Simulation summary

Hg3UO6 (R-3) by r²SCAN+rVV10 → shear modulus 17 GPa, tensile modulus 47 GPa
MoSi2-type CuZr₂ by r2SCAN meta-GGA → shear modulus 48 GPa, tensile modulus 127 GPa
PbMgCdO4 (Cmc21) by r2SCAN meta-GGA → shear modulus 41 GPa, tensile modulus 112 GPa
ZrVW (Cmcm) by DFT (PBE) → shear modulus 47 GPa, tensile modulus 130 GPa
rhombohedral SnTl₂Te₂ (R3̄m) by r²SCAN+rVV10 → shear modulus 19 GPa, tensile modulus 46 GPa
BaGa(BO3)F2 (P63/m) by r²SCAN+rVV10 → shear modulus 46 GPa, tensile modulus 117 GPa
SrCoSi (P4/nmm) by r2SCAN meta-GGA → shear modulus 30 GPa, tensile modulus 74 GPa
NaHS (P3112) by r2SCAN meta-GGA → shear modulus 6.4 GPa
hexagonal MnTiP (P6̄2m) by DFT (PBE) → shear modulus 121.6 GPa, tensile modulus 303 GPa
alarsite (AlAsO₄) by r2SCAN meta-GGA → shear modulus 27 GPa, tensile modulus 65 GPa
cubic Sn₁₉Ga₄Rb₄ (P4̄3n) by r²SCAN+rVV10 → shear modulus 25 GPa, tensile modulus 62 GPa
tetragonal RhEuB (P4/nmm) by r2SCAN meta-GGA → shear modulus 41.3 GPa, tensile modulus 98 GPa
orthorhombic V₃AsN (Cmcm) by r2SCAN meta-GGA → shear modulus 80 GPa, tensile modulus 205 GPa
TaReB (Cmcm) by DFT (PBE) → shear modulus 178 GPa, tensile modulus 449 GPa
tetragonal Fe₄EuSrP₄ (P4/mmm) by r2SCAN meta-GGA → shear modulus 46 GPa, tensile modulus 110 GPa
trigonal Al₂ZnPtNi₂ (P3̄m1), ISPIN = 1 by r2SCAN meta-GGA → shear modulus 41 GPa, tensile modulus 115 GPa
tetragonal IrSrSi (P4/nmm) by r2SCAN meta-GGA → shear modulus 36 GPa, tensile modulus 85 GPa
cubic NbN by r2SCAN meta-GGA → shear modulus 131 GPa, tensile modulus 347 GPa; vs experimental value: shear modulus 165 GPa (Voigt average of elastic constants measured by neutron scattering), Young's modulus 360 GPa (cubic, 298 K)
AgAuHgP2 (Cmcm) by r²SCAN+rVV10 → shear modulus 20.6 GPa, tensile modulus 56.7 GPa
Rb2PtAs2 (Cmcm) by r²SCAN+rVV10 → shear modulus 12 GPa, tensile modulus 31 GPa
B2 GaCo (Pm3̄m) by r2SCAN meta-GGA → shear modulus 93 GPa, tensile modulus 238 GPa
hexagonal Ni₄CeB (P6/mmm) by r2SCAN meta-GGA → shear modulus 78 GPa, tensile modulus 203 GPa
cubic Au₃V (Pm3̄m) by r2SCAN meta-GGA → shear modulus 24 GPa, tensile modulus 67 GPa
tetragonal Al₃CaLiN₄ (I4₁/a) by r²SCAN+rVV10 → shear modulus 87 GPa, tensile modulus 215 GPa
monoclinic CdP₈Te (Pc) by r²SCAN+rVV10 → shear modulus 15 GPa, tensile modulus 39 GPa
orthorhombic Sc₂CsF₇ (Cmcm) by r²SCAN+rVV10 → shear modulus 21 GPa, tensile modulus 51 GPa
tetragonal GaHf₂Sb₃ (P4̄m2) by r2SCAN meta-GGA → shear modulus 66 GPa, tensile modulus 163 GPa
orthorhombic Co₂TaLiH₆ (Pmmm), ISPIN = 1 by r2SCAN meta-GGA → shear modulus 58 GPa, tensile modulus 153 GPa
monoclinic BaZrAs₂O₈ (C2/m) by r2SCAN meta-GGA → shear modulus 33 GPa, tensile modulus 81 GPa
monoclinic Bi₃O₄Cl (C2/c) by r²SCAN+rVV10 → shear modulus 25 GPa, tensile modulus 63 GPa
monoclinic ScPt₂KS₆ (C2/m) by r2SCAN meta-GGA → shear modulus 14 GPa, tensile modulus 37 GPa
orthorhombic Ir₂NiW (Cmcm) by r2SCAN meta-GGA → shear modulus 127.8 GPa, tensile modulus 339 GPa